DFT results

[DFT-r2SCAN] Hf3Co2IrGa3 [P-62m]: energy above the ground-state hull = 36 meV per atom, cohesive energy Ec = 5.52 eV per atom, density of states at the Fermi level = 0.67 per eV per atom, band value of the electronic specific heat coefficient = 14.22 mJ/(mol K²), volumetric mass density = 12.39 g/cm³, formation energy with SOC = -0.616 eV per atom
[DFT-r2SCAN] tetragonal AuY₅Se₄ [I4/m]: energy above the ground-state hull = 4 meV per atom, cohesive energy Ec = 5.25 eV per atom, density of states at the Fermi level = 0.27 per eV per atom, band value of the electronic specific heat coefficient = 6.4 mJ/(mol K²), volumetric mass density = 6.48 g/cm³, formation energy with SOC = -1.846 eV per atom
[DFT-r2SCAN] monoclinic Sn₂PtLa₂ [C2/m]: energy above the ground-state hull = 16 meV per atom, cohesive energy Ec = 5.06 eV per atom, density of states at the Fermi level = 0.63 per eV per atom, band value of the electronic specific heat coefficient = 7.40 mJ/(mol K²), volumetric mass density = 8.58 g/cm³, formation energy with SOC = -1.041 eV per atom
[DFT-r2SCAN] orthorhombic PtHfSb [Pnma]: energy above the ground-state hull = 251 meV per atom, cohesive energy Ec = 5.56 eV per atom, density of states at the Fermi level = 0.40 per eV per atom, band value of the electronic specific heat coefficient = 2.79 mJ/(mol K²), volumetric mass density = 13.44 g/cm³, formation energy with SOC = -0.680 eV per atom
[DFT-r2SCAN] orthorhombic GaLu₃Se₂ [Immm]: energy above the ground-state hull = 0.0 meV per atom, cohesive energy Ec = 4.97 eV per atom, density of states at the Fermi level = 0.18 per eV per atom, band value of the electronic specific heat coefficient = 2.52 mJ/(mol K²), volumetric mass density = 9.10 g/cm³
[DFT-PBEsol] Ag3NbSe2Te2 [Cmm2]: lowest zone-centre optic mode frequency (negative when imaginary) = 40.34 1/cm, average ε∞ = 7.092, mean coefficient of linear thermal expansion at T = 300 K = 11.35 10⁻⁶/K, average Grüneisen parameter at 300 K = 0.641, heat capacity at 300 K under constant pressure = 192.72 J/(mol K), entropy at 298.15 K = 333.36 J/(mol K)
[r²SCAN+rVV10] Ge₀.₃Sb₀.₁₅Te₀.₁₈Se₀.₃₇ glass (remark: a learned potential made the glass): phonon entropy Sph (T = 300 K) = 5.26 k_B per atom, zero-point energy = 23.3 meV per atom
[PET-OMAD-S (machine-learned potential)] tetragonal AlGaPN [P4̄m2]: lowest zone-centre optic mode frequency (negative when imaginary) = 90.27 1/cm, mean coefficient of linear thermal expansion at T = 300 K = 7.137 10⁻⁶/K, average Grüneisen parameter at 300 K = 1.172, heat capacity at 300 K under constant pressure = 79.40 J/(mol K), entropy at 298.15 K = 77.92 J/(mol K)
[DFT-r2SCAN] hexagonal Zr₄C₂BiSb [P6̄m2]: energy above the ground-state hull = 26 meV per atom, cohesive energy Ec = 6.19 eV per atom, density of states at the Fermi level = 0.47 per eV per atom, band value of the electronic specific heat coefficient = 8.96 mJ/(mol K²), volumetric mass density = 8.11 g/cm³, formation energy with SOC = -0.826 eV per atom
[DFT-r2SCAN] cubic Fe₄ScAs₁₂ [Im3̄]: energy above the ground-state hull = 65 meV per atom, cohesive energy Ec = 3.58 eV per atom, density of states at the Fermi level = 0.25 per eV per atom, band value of the electronic specific heat coefficient = 9.9 mJ/(mol K²), volumetric mass density = 6.87 g/cm³
[r²SCAN, quasi-harmonic to first order, at constant pressure, with the electrons' part, if any] monoclinic NbAlO₄ [C2/m]: CP (r²SCAN, T = 300 K) = 105.6 J/(mol K) [measured: heat capacity 98.88 J/(mol K) (polycrystal, 273 K, DSC)]
[DFT-r2SCAN] K2Te2O5 [P21/c]: constant-volume heat capacity (Cv, 50 K) = 54.9 J/(mol K), constant-volume heat capacity (Cv, 100 K) = 109.8 J/(mol K), constant-volume heat capacity (Cv, 200 K) = 161.1 J/(mol K), constant-volume heat capacity (Cv, 298 K) = 185.4 J/(mol K), constant-volume heat capacity (Cv, 600 K) = 211.5 J/(mol K), constant-volume heat capacity (Cv, 1000 K) = 219.6 J/(mol K)
[r²SCAN+rVV10] tetragonal Al₂SrTe₄ [P4/nbm]: vibrational entropy S_vib at T = 50 K = 50.4 J/(mol K), vibrational entropy S_vib at T = 100 K = 119.7 J/(mol K), vibrational entropy S_vib at T = 200 K = 216.3 J/(mol K), vibrational entropy S_vib at T = 298 K = 280.0 J/(mol K), vibrational entropy S_vib at T = 600 K = 398.3 J/(mol K), vibrational entropy S_vib at T = 1000 K = 486.5 J/(mol K)
[DFT-r2SCAN] tetragonal Ga₃Pd₄NiLa₂ [P4̄m2]: energy above the ground-state hull = 64 meV per atom, cohesive energy Ec = 4.49 eV per atom, density of states at the Fermi level = 0.68 per eV per atom, band value of the electronic specific heat coefficient = 16.0 mJ/(mol K²), volumetric mass density = 8.46 g/cm³
[DFT-r2SCAN] cubic InZr₇ [Fm3̄m]: energy above the ground-state hull = 82 meV per atom, cohesive energy Ec = 5.35 eV per atom, density of states at the Fermi level = 1.22 per eV per atom, band value of the electronic specific heat coefficient = 22.96 mJ/(mol K²), volumetric mass density = 6.81 g/cm³
[DFT-PBEsol] orthorhombic ordered Sc₀.₆In₀.₄N [Immm]: lowest zone-centre optic mode frequency (negative when imaginary) = 112.1 1/cm, mean coefficient of linear thermal expansion at T = 300 K = 9.129 10⁻⁶/K, average Grüneisen parameter at 300 K = 1.931, heat capacity at 300 K under constant pressure = 40.54 J/(mol K), entropy at 298.15 K = 39.00 J/(mol K)
[r²SCAN+rVV10] Si₀.₉₂Zr₀.₀₈O₂ glass (remark: a learned potential made the glass): phonon entropy Sph (T = 300 K) = 1.76 k_B per atom, zero-point energy = 102 meV per atom
[DFT-PBEsol] BaCa2Sb2 [P-3m1]: lowest zone-centre optic mode frequency (negative when imaginary) = 71.57 1/cm, average ε∞ = 8.207, mean coefficient of linear thermal expansion at T = 300 K = 12.93 10⁻⁶/K, average Grüneisen parameter at 300 K = 1.137, heat capacity at 300 K under constant pressure = 122.70 J/(mol K), entropy at 298.15 K = 215.60 J/(mol K)
[DFT-r2SCAN] tetragonal Ga₉MgY₂ [P4/mmm]: energy above the ground-state hull = 75 meV per atom, cohesive energy Ec = 3.32 eV per atom, density of states at the Fermi level = 0.38 per eV per atom, band value of the electronic specific heat coefficient = 10.8 mJ/(mol K²), volumetric mass density = 6.14 g/cm³
[PBEsol+DMFT] orthorhombic AgAuPdY [F222]: γ = 4.000 mJ/(mol K²)
[DFT-r2SCAN] β-GaO₂H [Pmn2₁]: vibrational entropy S_vib at T = 50 K = 1.6 J/(mol K), vibrational entropy S_vib at T = 100 K = 8.8 J/(mol K), vibrational entropy S_vib at T = 200 K = 29.6 J/(mol K), vibrational entropy S_vib at T = 298 K = 50.0 J/(mol K), vibrational entropy S_vib at T = 600 K = 98.0 J/(mol K), vibrational entropy S_vib at T = 1000 K = 140.4 J/(mol K) [measured: GaO2H (Pnma): standard entropy 51.6 J/(mol K) (298.15 K, low-temperature heat capacity calorimetry)]
[r²SCAN+rVV10] Ge₀.₃₈As₀.₂₈Se₀.₃₄ glass (remark: a learned potential made the glass): phonon entropy Sph (T = 300 K) = 4.62 k_B per atom, zero-point energy = 28.1 meV per atom
[r²SCAN+rVV10] monoclinic U₂PaCs₃Se₆ [C2/m]: energy above the ground-state hull = 0.0 meV per atom, cohesive energy Ec = 4.72 eV per atom, density of states at the Fermi level = 0.45 per eV per atom, band value of the electronic specific heat coefficient = 12.7 mJ/(mol K²), volumetric mass density = 6.62 g/cm³, formation energy with SOC = -1.589 eV per atom
[PBEsol+DMFT] tetragonal ordered Zr₀.₅Ti₀.₅TaSi [P4mm]: γ = 3.729 mJ/(mol K²)